First-principles data

According to DFT (r2SCAN), Ga$_2$SiO$_5$ [#63] (remark: without LO-TO splitting) has a highest optical phonon frequency at Γ of 932 cm^-1.
At the r²SCAN+rVV10 level, Ag$_2$In$_2$Te$_3$Se [#5] (remark: without LO-TO splitting) shows a highest optical phonon frequency at Γ of 196 cm^-1.
At the hybrid DFT (HSE06) level, Pb$_2$Zn$_3$Se$_3$Te$_2$ [#160] (on the lattice of Cd2Zn3Se3Te2) (remark: without LO-TO splitting) shows a highest optical phonon frequency at Γ of 248 cm^-1.
At the DFT (r2SCAN) level, YScGa$_2$N$_4$ [#123] (on the lattice of YScIn2N4) (remark: without LO-TO splitting) shows a highest optical phonon frequency at Γ of 519 cm^-1.
According to DFT (r2SCAN), Mg2Si [Fm-3m] (+2% uniaxial strain along [111]) (remark: without LO-TO splitting) has a highest optical phonon frequency at Γ of 288 cm^-1. Experimentally, unstrained Mg2Si (Fm-3m) has a highest zone-centre phonon of 266.9 cm⁻¹ (300 K, infrared-active TO mode).
At the DFT (r2SCAN) level, ZnSbBO$_5$ [#15] (remark: has imaginary modes; without LO-TO splitting) shows a highest optical phonon frequency at Γ of 997 cm^-1.
At the DFT (r2SCAN) level, CaNi2Si [P63/mmc] (remark: without LO-TO splitting) shows a highest optical phonon frequency at Γ of 389 cm^-1.
According to DFT-PBEsol, TaW$_2$Mo [#44] (remark: doubtful: differences from other cells or methods may come from unequal k-meshes, smearings or other settings; without LO-TO splitting) has a highest optical phonon frequency at Γ of 249 cm^-1.
According to DFT (r2SCAN), BaCu$_8$P$_4$ [#87] (remark: without LO-TO splitting) has a highest optical phonon frequency at Γ of 361 cm^-1.
According to PET-OMat-S (machine-learned potential), Ru$_7$Co$_3$ [#187] (remark: without LO-TO splitting) has a highest optical phonon frequency at Γ of 265 cm^-1.
At the PET-MAD-S 1.6 (machine-learned potential) level, ScNbO$_4$ [#36] (remark: without LO-TO splitting) shows a highest optical phonon frequency at Γ of 921 cm^-1.
At the PET-OMAD-S (machine-learned potential) level, Ba$_2$MgSe$_2$Cl$_2$ [#139] (remark: without LO-TO splitting) shows a highest optical phonon frequency at Γ of 304 cm^-1.
At the DFT (r2SCAN) level, Ba$_4$Se$_2$BrCl$_3$ [#8] (remark: without LO-TO splitting) shows a highest optical phonon frequency at Γ of 178 cm^-1.
According to DFT (r2SCAN), YMg$_2$SbO$_6$ [#146] (remark: without LO-TO splitting) has a highest optical phonon frequency at Γ of 699 cm^-1.
According to r²SCAN+U, SrVF$_5$ [#15] (remark: without LO-TO splitting) has a highest optical phonon frequency at Γ of 580 cm^-1.
According to DFT (r2SCAN), K$_2$Cd$_2$O$_3$ [#14] (remark: without LO-TO splitting) has a highest optical phonon frequency at Γ of 557 cm^-1.
According to DFT (r2SCAN), high-pressure orthorhombic FeP$_4$ (remark: without LO-TO splitting) has a highest optical phonon frequency at Γ of 524 cm^-1.